DFT results

With r2SCAN, we obtain for trigonal InCdIO6 [No. 163] a minimum iodine–oxygen bond distance d_min of 1.89 angstrom, a minimum indium–oxygen bond distance d_min of 2.16 angstrom and a minimum cadmium–oxygen bond distance d_min of 2.33 angstrom. With r2SCAN, we obtain for CaCd2 [Imma] (remark: metallic, and in good metals electrons carry most of the heat) a Pugh's ratio B/G of 2.58, a longitudinal speed of sound of 3.38 km/s, a shear wave velocity of 1.71 km/s, an average speed of sound of 1.91 km/s, a Debye temperature of 192 K and an amorphous limit of the lattice thermal conductivity of 0.43 W/m·K. Calculations on Pd3PtGe4 [Pm] with r2SCAN yield a C11 of 207 GPa, a C12 of 122 GPa, a C13 of 104 GPa, a C22 of 174 GPa, a C23 of 120 GPa and a C33 of 200 GPa. With r2SCAN, we obtain for orthorhombic Cu3Ni [No. 65] a spectral width of the indefinite-permittivity range of 0.00 eV and an average interband contribution to Im(ε) in the 800–2500 nm range of 38. With r2SCAN, we obtain for trigonal CuAgCo2 [No. 156] a D(E) averaged from about 0.4 eV below to about 0.4 eV above EF of 0.625 states/eV per atom, a spin polarization near EF of -57.22 % and a maximum local spin moment of 2.030 Bohr magnetons. Calculations on amorphous Si57H26N17 at 2.455 g/cm³ with r2SCAN+rVV10 (remark: a learned potential made the glass) yield a Cahill-Pohl lower limit to the thermal conductivity at 300 K of 1.3 W/m·K, a κ_min (Cahill-Pohl, high-T limit) of 1.7 W/m·K, a longitudinal wave velocity of 7.87 km/s and a transverse speed of sound of 4.35 km/s. Measurements on MgWO4 (P2/c) find a density of 6.89 g/cm³ and a bulk modulus of 144 GPa (single crystal, high-pressure single-crystal diffraction of Macavei and Schulz). With r2SCAN, we obtain for MgWO4 [Pbcn] a modulus of elasticity in shear of 68.4 GPa, a Young's modulus of 173 GPa, a Poisson's ratio (μ) of 0.27, a D_calc of 6.75 g/cm³, a hydrostatic bulk modulus of 124 GPa and an elastic anisotropy index Aᵁ of 0.21. With r2SCAN, we obtain for M-type holmium orthotantalate (remark: 4f moments left out) a net spin moment of 0.00 Bohr magnetons per atom. With r2SCAN+rVV10, we obtain for CsCaSb [P4/nmm] a formation energy relative to the convex hull of 0.0 meV per atom, an atomization energy per atom of 2.96 eV per atom, a D_calc of 3.83 g/cm³ and a formation energy with SOC of -1.032 eV per atom. Calculations on monoclinic B2AlInPAs3 [No. 8] with M06-SX yield a calculated bandgap of 0.72 eV. With PET-OMat-S+D3(BJ) (machine-learned potential), we obtain for orthorhombic In2BAs2Sb [No. 44] a B0 of 63 GPa. With r2SCAN, we obtain for tetragonal Cu2Ni9Y [No. 127] a net spin moment of 0.43 Bohr magnetons per atom. With r2SCAN+SOC, we obtain for La3Ag3Sb4 [I-43d] a VB spin splitting of 2 meV and a spin splitting ΔCB of 0.00 meV. Calculations on Ti2TaS6 [C2/m] with r2SCAN+rVV10 yield a modulus of elasticity in shear of 23.9 GPa, a Young's modulus of 60.5 GPa, a Poisson's ratio (μ) of 0.27, a D_calc of 4.36 g/cm³, a hydrostatic bulk modulus of 34.1 GPa and an elastic anisotropy index Aᵁ of 11. With HSE06, we obtain for orthorhombic Mn4Mg3O7 [No. 71] an ε_inf of 3.92, a refractive index n of 1.98, a double refraction of 0.010, a sub-bandgap reflectance of 0.108 and an αe of 17.0 Å³ per formula unit. Calculations on the LaOs2/Si(111) interface with r2SCAN with HSE06 band edges (remark: this method failed its lab check) yield an n-type Schottky barrier of 0.58 eV and a p-type Schottky barrier of 0.53 eV. Calculations on rhombohedral ScK2CsCl6 [No. 146] with r2SCAN+rVV10 yield a Sc quadrupolar coupling constant CQ (absolute value) of 0.825 MHz and a highest NQR transition frequency for Sc of 0.177 MHz. With r2SCAN, we obtain for tetragonal MoBi2O6 [No. 136] a Bi 6s orbital occupancy per atom of 1.8, a barycentre of the filled part of the Bi 6s band referenced to the valence band edge Ev of -8.56 eV, a Bi 6p orbital occupancy per atom of 1.2, a barycentre of the filled part of the Bi 6p band referenced to the valence band edge Ev of -4.60 eV, a Mo 4d orbital occupancy per atom of 3.4 and a barycentre of the filled part of the Mo 4d band referenced to the valence band edge Ev of -4.92 eV. Calculations on rhombohedral LaOH [No. 166] with r2SCAN yield a volume of 15.7 A^3/atom. Calculations on a P vacancy (V_P) in orthorhombic BaP4Te2 [No. 62] (4c (0.38, 0.25, 0.12)) with r2SCAN+rVV10 with HSE06 band edges (remark: further charges may be stable) yield a ZPL for capture of a valence-band hole (initial charge state -1) of 0.97 eV, a dFC (hole capture, initial charge state -1) of 0.49 eV, an average vibrational quantum for hole capture by a center of charge -1 of 13 meV, a ΔEb (classical, nonradiative hole capture, q = -1) of 0.11 eV, a peak photon energy emitted if hole capture by the -1 charge state is radiative of 0.47 eV and a full width at half maximum of the emission band at 300 K for hole capture at charge -1 of 0.38 eV. With r2SCAN, we obtain for Ti5GaAl2 [I4/mmm] a modulus of elasticity in shear of 65.7 GPa, a Young's modulus of 167 GPa, a Poisson's ratio (μ) of 0.27, a D_calc of 4.68 g/cm³, a hydrostatic bulk modulus of 121 GPa and an elastic anisotropy index Aᵁ of 1.6. Calculations on monoclinic Sr2SiTe2S2 [No. 11] with r2SCAN+rVV10 yield a Vzz(Si) of 0.89 ×10²¹ V/m², a Si quadrupolar asymmetry parameter ηQ of 0.01, a Vzz(S) of 9.45 ×10²¹ V/m², a S quadrupolar asymmetry parameter ηQ of 0.11, a S quadrupolar coupling constant CQ (absolute value) of 15.9 MHz and a highest NQR transition frequency for S of 7.95 MHz. Calculations on tetragonal Pd2RuTi3 [No. 123] with r2SCAN+SOC yield a magneto-crystalline anisotropy energy density K_MCA of -0.037 MJ/m³ and a MAE of -0.021 meV per magnetic atom. Calculations on monoclinic ZnHgF5 [No. 15] with HSE06 yield a calculated bandgap of 0.00 eV. Calculations on 119Sn Mössbauer spectroscopy of orthorhombic SnMoV4 [No. 65] with r2SCAN yield a Sn IS vs. CaSnO3 or SnO2 of 1.35 mm/s, a Sn quadrupole splitting of -0.13 mm/s, a Vzz(Sn) of 1.39 ×10²¹ V/m² and a Sn quadrupolar asymmetry parameter ηQ of 0.89. Calculations on monoclinic Mo2OCl8 [No. 12] with r2SCAN+U+rVV10 yield a μ0M of 0.082 T. With r2SCAN+rVV10, we obtain for tetragonal Zn2HgMgSe4 [No. 121] a minimum zinc–selenium bond distance d_min of 2.46 angstrom, a minimum magnesium–selenium bond distance d_min of 2.55 angstrom and a minimum mercury–selenium bond distance d_min of 2.65 angstrom. Calculations on tetragonal TaTiGaO6 [No. 102] with r2SCAN yield a band-gap shift per unit pressure of 6.9 meV/GPa, a calculated V(dE_g/dV) of -1.60 eV, a calculated direct-gap volume deformation potential aV of -1.60 eV and a hydrostatic bulk modulus of 232 GPa. With r2SCAN, we obtain for the (211) cubic Bi3Sr surface [No. 221] a surface energy σ of 0.45 J/m2. Calculations on rhombohedral AlPdTe2 [No. 160] with r2SCAN+rVV10 yield a mean Pd Bader volume of 21.9 Å³, a mean Al Bader volume of 7.6 Å³ and a mean Te Bader volume of 36.1 Å³. With PET-OMAD-S (machine-learned potential), we obtain for tetragonal In2Au2Ba [No. 139] a frequency of the lowest Γ-point optical mode (negative values denote imaginary frequencies) of 48.55 cm^-1. Measurements on CaHAsO4·2H2O (Cc) find a refractive index of 1.589 (pharmacolite, at 589 nm, single listed index). With r2SCAN, we obtain for pharmacolite (CaHAsO4·2H2O) a refractive index with the optical electric field at polar angle 6° from the z-axis and azimuthal angle 0° from the x-axis of 1.605, a refractive index with the optical electric field at polar angle 84° from the z-axis and azimuthal angle 180° from the x-axis of 1.620 and a refractive index nb (E ∥ b) of 1.621.